Computed values

Compound  Symmetry  System  Method  Remark  Result  experimental value
ScBiLaO2  Cmcm, orthorhombic  -  r²SCAN  -  plasma frequency 4.52 eV; rms Fermi velocity 10.9 ×10⁵ m/s; resistivity times mean free path 26.3 ×10⁻¹⁶ Ω m²; lowest plasma frequency 0.27 eV; highest plasma frequency 5.59 eV; resistivity times mean free path along best axis 17.2 ×10⁻¹⁶ Ω m²  -
Al2CuSe3I  Cm, monoclinic  -  r²SCAN  -  calculated band gap 1.60 eV  -
Ga2ZnCuY  I-4m2, tetragonal  -  r²SCAN  -  volume 17.4 Å³ per atom  -
HfPdAu2  Pmmn  neutral Au vacancy, 32-atom cell, from the pure elements  MACE-MPA-0 (machine-learned potential)  -  formation energy 1.46 eV  -
amorphous 53ZnO–47SnO2 (mol%)  -  -  r²SCAN+rVV10  a learned potential made the glass; this method failed its lab check; its conductivities tend to be low  Allen-Feldman thermal conductivity at 300 K 0.819 W/(m K); thermal diffusivity at 300 K 0.312 mm²/s  -
mercury chromium selenide  I4_1/amd, tetragonal  silver at the mercury position (Ag_Hg), 1/4 substitution  r²SCAN+rVV10  doubtful: it includes the strain energy of another functional's geometry  substitution energy 0.37 eV  -
antiperovskite Mn3PtN  Pm-3m  on the lattice of Mn3CuN  PBEsol  without LO-TO splitting  highest zone-center phonon 629 cm⁻¹  -
C14H22O8P2S2  P-1, triclinic  -  r²SCAN+rVV10  -  distance to the next valence band 0.20 eV  -
Cu2Ga  P-62m  -  r²SCAN  metallic, and in good metals electrons carry most of the heat  bulk over shear modulus 2.76; longitudinal sound speed 4.86 km/s; transverse sound speed 2.40 km/s; mean sound speed 2.70 km/s; Debye temperature 345 K; minimum lattice thermal conductivity 1.0 W/(m K)  -
rock-salt TbAs(100)/rock-salt PaAs(100) interface, fit 2  -  -  r²SCAN+rVV10  -  work of separation 1.06 J/m²; shortest distance across 2.94 Å; contact potential 0.664 eV  -
Sr7H12At2  P-6  -  r²SCAN  -  energy above hull 30 meV/atom; density 4.57 g/cm³; formation energy with spin-orbit coupling -0.772 eV/atom  -
stannite copper zinc germanium sulfide  I-42m, tetragonal  -  r²SCAN  -  lattice thermal conductivity along a at 300 K by the Boltzmann equation in r2SCAN 9.61 W/(m K); lattice thermal conductivity along b at 300 K by the Boltzmann equation in r2SCAN 9.61 W/(m K); lattice thermal conductivity along c at 300 K by the Boltzmann equation in r2SCAN 8.39 W/(m K); free path beyond which half of the heat is carried at 300 K by the Boltzmann equation in r2SCAN 168.4 nm; mean lattice thermal conductivity with one isotope of each element at 300 K by the Boltzmann equation in r2SCAN 9.31 W/(m K); share of the heat-carrying phonons' scattering that is by four-phonon collisions in r2SCAN at 300 K 15 %  -
InHg2RbS4  I222, orthorhombic  -  r²SCAN+rVV10  -  quadrupole coupling size (In) 40.7 MHz; highest NQR line (In) 6.78 MHz; field gradient Vzz (S) -14.1 ×10²¹ V/m²; field gradient's asymmetry (S) 0.76; quadrupole coupling size (S) 23.6 MHz; highest NQR line (S) 12.9 MHz  -
Y5Zr3N8  R-3m  -  BLYP  -  density of states within about 0.4 eV of the Fermi level 0.218 states/eV per atom  -
lithium aluminum selenide  I-42d, tetragonal  -  HSE06  -  calculated band gap 3.97 eV  LiAlSe2 (Pna21): band gap 3.6 eV (powder, optical band gap)
GaIr2Ca2  C2/c, monoclinic  -  r²SCAN  -  unscreened plasma energy of free electrons 2.69 eV; least unscreened plasma energy over polarisations 2.38 eV; lowest plasmon 11.83 eV; sunlight absorbed by an opaque piece 52 %; daylight through a 10 nm film 30 %; width of hyperbolic range 0.00 eV  -
AlPTe3Se  P1, triclinic  -  r²SCAN  -  formation energy -0.21 eV per atom  -
beta-silicon carbide  -  cobalt at the silicon position (Co_Si)  r²SCAN with HSE06 band edges  -  emission width at 300 K (hole capture at charge 0) 0.37 eV  -
amorphous As43Ga21S27Se9  -  -  r²SCAN+rVV10  a learned potential made the glass  density 4.136 g/cm³; Young's modulus 32.395 GPa; mean coordination 3.047; mean bond length 2.400 Å; formation energy -0.271 eV/atom  -
Zn3TeSe2  Cc, monoclinic  hydrogen interstitial (H_i), in the growth regime where the defect forms most readily  r²SCAN+rVV10 with HSE06 band edges  -  formation energy with Fermi level at valence band top (charge +1) 1.03 eV; formation energy with Fermi level at valence band top (charge -1) 3.52 eV  -
FrAs4O6I  P6/mmm  -  HSE06  -  calculated band gap 3.57 eV  -
C10H18N2O3  P2_1, monoclinic  -  r²SCAN+rVV10  -  energy above hull 174 meV/atom; cohesive energy 4.43 eV/atom; density 1.33 g/cm³  -
Fm-3m Xe(100) on Pnma Sr2Sn(001)  -  -  r²SCAN+rVV10 with HSE06 band edges  -  valence offset (film less substrate) -5.82 eV; conduction offset (film less substrate) 0.624 eV  -
Co4Mn  I4/m, tetragonal  -  r²SCAN  -  mean Bader basin volume (Mn) 10.7 Å³; mean Bader basin volume (Co) 11.6 Å³  -